{"compound": "MoCrC2", "space_group": "P-6m2", "method": "DFT (r2SCAN)", "heat of formation [eV per atom]": 0.0}
{"compound": "TaSrBa2O6", "space_group": "P1", "method": "DFT-PBEsol", "mass density [g cm⁻³]": 6.58}
{"compound": "Pt2La2I", "space_group": "P-6m2", "method": "r2SCANh", "largest site-resolved magnetic moment [Bohr magnetons]": 0.20, "spontaneous magnetization [T]": 0.10}
{"compound": "fluorite calcium fluoride", "system": "-2% biaxial strain in the (001) plane", "method": "DFT-PBEsol", "calculated direct band gap [eV]": 7.543, "expt.": "unstrained CaF2 (Fm-3m): smallest direct gap = 12.1 eV (far-UV reflectance)"}
{"compound": "BaAl2ZrS6", "space_group": "I-42m", "method": "DFT-PBE", "calculated direct band gap [eV]": 0.478}
{"compound": "rock-salt sodium fluoride", "space_group": "Fm-3m", "system": "+1% uniaxial strain along [111]", "method": "GW (G0W0 from PBE)", "calculated energy band gap [eV]": 10.5, "expt.": "unstrained NaF (NaCl structure, Fm-3m): band gap = 12.0 eV (approximate value)"}
{"compound": "RhPS", "space_group": "P213", "method": "DFT (r2SCAN)", "mass density [g cm⁻³]": 6.06, "E_hull (compound itself excluded from the hull) [meV/atom]": 17, "E_coh [eV per atom]": 4.78, "expt.": "RhPS (pyrite type): density = 6.14 g/cm³ (298 K, X-ray density)"}
{"compound": "B1 lanthanum monoselenide", "system": "+1.5% biaxial strain in the (001) plane, other dimensions held", "method": "DFT-PBEsol", "remark": "without LO-TO splitting", "ω_max(Γ) [1/cm]": 187}